The measured ionization potential of cadmium is 868 kJ/mol. The ionization potential of samarium is 545 kJ/mol.